| Formula | Symmetry | System | Theory | Remark | Result | observed |
|---|---|---|---|---|---|---|
| Ruddlesden–Popper Sr3Ti2O7 | I4/mmm | +1.5% biaxial strain in the (100) plane | DFT-HSE06 | - | c lattice constant 20.62 Å; crystal density 4.962 g/cm3; mean nearest-neighbour (NN) spacing 2.123 Å; minimum first-shell distance around Sr 2.556 Å; maximum first-shell bond length around strontium 2.798 Å; strain along the (100) plane normal -0.844 % | unstrained Sr3Ti2O7 (I4/mmm): a = 3.899, c = 20.31 Å (X-ray and neutron powder diffraction) |
| TaPd | P4/nmm | +1.6% uniaxial strain along [100] | DFT-r2SCAN | - | c lattice constant 6.045 Å; crystal density 14.52 g/cm3; mean nearest-neighbour (NN) spacing 2.698 Å; minimum first-shell distance around Ta 2.698 Å; maximum first-shell bond length around tantalum 3.340 Å; mean strain normal to the load axis -0.667 % | - |
| V2Sn | I4/mmm | +2% biaxial strain in the (100) plane | DFT-r2SCAN | - | c lattice constant 9.056 Å; crystal density 7.630 g/cm3; mean nearest-neighbour (NN) spacing 2.652 Å; minimum first-shell distance around Sn 2.827 Å; maximum first-shell bond length around tin 2.863 Å; strain along the (100) plane normal -1.806 % | - |
| UNi₂Ge₂ | I4/mmm, tetragonal | biaxial ε∥ = +1%, (100) plane | DFT-PBEsol | - | c lattice constant 9.687 Å; crystal density 10.72 g/cm3; mean nearest-neighbour (NN) spacing 2.482 Å; minimum first-shell distance around Ge 2.331 Å; maximum first-shell bond length around germanium 2.449 Å; strain along the (100) plane normal -1.229 % | unstrained UNi2Ge2 (I4/mmm): a = 4.106, c = 9.464 Å (diffraction) |
| HgCr2O4 | I41/amd | -2% biaxial strain in the (100) plane | DFT-r2SCAN | - | c lattice constant 8.450 Å; crystal density 7.627 g/cm3; mean nearest-neighbour (NN) spacing 2.015 Å; minimum first-shell distance around Hg 2.171 Å; maximum first-shell bond length around mercury 2.184 Å; strain along the (100) plane normal 2.165 % | unstrained HgCr2O4 (cubic F, Fd-3m): density = 7.54 g/cm³ |
| Na₃TeO₃F₃ | R3, rhombohedral | - | DFT-HSE06 | doubtful: two programs disagree under PBEsol | c lattice constant 14.59 Å; minimum first-shell distance around F 2.020 Å; maximum first-shell bond length around fluorine 2.020 Å | - |
| C2H6Hg | P21/c | - | r²SCAN+D3(BJ) | doubtful | c lattice constant 7.395 Å | - |
| ordered K₀.₅Na₀.₅SrCl₃ | R3, rhombohedral | biaxial ε∥ = -1.6%, (101̄0) plane | DFT-HSE06 | - | c lattice constant 19.43 Å; crystal density 2.398 g/cm3; mean nearest-neighbour (NN) spacing 2.876 Å; minimum first-shell distance around Cl 2.838 Å; maximum first-shell bond length around chlorine 3.242 Å; strain along the (101̄0) plane normal 1.695 % | - |
| WNi₈ | I4/mmm, tetragonal | uniaxial strain ∥ [100]: +1.2% | DFT-r2SCAN | - | c lattice constant 3.505 Å; crystal density 10.98 g/cm3; mean nearest-neighbour (NN) spacing 2.482 Å; minimum first-shell distance around W 2.494 Å; maximum first-shell bond length around tungsten 2.522 Å; mean strain normal to the load axis -0.375 % | - |